Simulation summary

Formula  Space group  System  Theory  Result  measured
trigonal GeP  P3m1  -  r2SCAN+D4  E_form 0.10 eV/atom  GeP (C2/m): formation enthalpy = -21 kJ/mol (298.15 K)
hexagonal LaCl3  -  -3% biaxial strain in the (0001) plane  HSE06 hybrid DFT  theoretical bandgap 5.91 eV  unstrained LaCl3 (P63/m): band gap = 7.0 eV
tetragonal TaNb  P4/nmm  on the lattice of TaMo  DFT (PBEsol)  resistivity–mean free path product in the basal plane 4.199 10⁻¹⁶ Ω m²; ρλ along the c-axis 4.059 10⁻¹⁶ Ω m²  -
cubic ZnO  F-43m  -  RPBE  cell volume per atom 12.8 Å³ per atom  ZnO (P63mc): volume = 11.90 Å³/atom (293 K, diffraction)
LaScIrO6  C2/m  -  r2SCAN meta-GGA  cell volume per atom 13.7 Å³ per atom  -
zinc blende AlP  F-43m  -  r2SCANh  cell volume per atom 20.5 Å³ per atom  -
tetragonal CaSiN2  P41212  -  HSE06 hybrid DFT  cell volume per atom 12.4 Å³ per atom  CaSiN2 (Pbca): volume = 12.11 Å³/atom (150 K, diffraction)
monoclinic ZnInGaO4  P2/m  -  r2SCAN meta-GGA  effective mass of electrons 0.24 mₑ  ZnInGaO4 (R-3m): electron mass = 0.2 m_e (Seebeck coefficient against carrier density)
rutile SnO2  P42/mnm  +1.5% biaxial strain in the (001) plane  TPSS  harmonic mean of the directional hole effective masses 1.441 mₑ; strain-induced change in total energy 4.627 meV/atom; mean in-plane stress (negative in compression) 4.114 GPa  -
tausonite (SrTiO3)  -  +0.8% uniaxial strain along [111]  DFT (PBE)  theoretical Eg (direct) 2.199 eV  unstrained SrTiO3 (cubic perovskite, Pm-3m): smallest direct gap = 3.77 eV (single crystal, 300 K, spectroscopic ellipsometry)
rhombohedral SrPb3GeSe5  R3m  -  HSE06 hybrid DFT  theoretical direct band gap 0.96 eV  -
rhombohedral Y2C  R-3m  -1% biaxial strain in the (0001) plane  DFT (PBEsol)  intrinsic resistivity at 300 K 45.3 μΩ-cm  unstrained Y2C (R-3m): resistivity = 217 μΩ cm (polycrystal, 300 K)
trigonal BaB2O3F2  P31m  -  the Bethe-Salpeter equation (on r2SCAN's bands)  BSE binding energy of the lowest singlet exciton 1.215 eV; splitting between the lowest singlet and the lowest bright exciton 178 meV; total oscillator strength density of the lowest-lying bright exciton 0.87 per nm³; exciton singlet–triplet splitting 16.4 meV  -
cubic LuOCl  P213  -  r2SCAN meta-GGA  cell volume per atom 17.1 Å³ per atom  -
hexagonal ZrCl3  P63/mcm  -  r2SCAN, from the optical spectrum  intraband plasma frequency 2.77 eV  -
rhombohedral Zn2SnGeO6  R3  -2% biaxial strain in the (0001) plane  HSE06@PBE  theoretical bandgap 3.63 eV  -